DFT results

formula	space group	method	result	measured
AgAlGeS4	I-4	r2SCAN	ordinary index of refraction n_o (E ⊥ c) 2.296; refractive index for light polarized along the c axis 2.300	-
PbO	Pmn21	r2SCAN and r2SCAN+rVV10	refractive index for light polarized along the a axis 2.674; index of refraction for b-polarized light 2.437; refractive index for light polarized along the c axis 2.607	PbO (P4/nmm): refractive index 2.535 (at 671 nm, along c); PbO (litharge, tetragonal): refractive index 2.665 (at 671 nm, in the basal plane, lithium light)
CuBeGaSe3	Cm	r2SCAN	index of refraction for b-polarized light 2.731; refractive index for light polarized at θ = 40° from z and φ = 0° from x 2.772; refractive index for light polarized at θ = 50° from z and φ = 180° from x 2.809	-
ordered BeTe0.5S0.5	I-42d	r2SCAN	ordinary index of refraction n_o (E ⊥ c) 2.482; refractive index for light polarized along the c axis 2.489	-
MgGeAs2	I-42d	r2SCAN	ordinary index of refraction n_o (E ⊥ c) 3.118; refractive index for light polarized along the c axis 3.262	-
ordered AgGaTe1.5S0.5	C2	r2SCAN	refractive index for light polarized at θ = 67° from z and φ = 180° from x 2.981; index of refraction for b-polarized light 3.003; refractive index for light polarized at θ = 23° from z and φ = 0° from x 3.012	-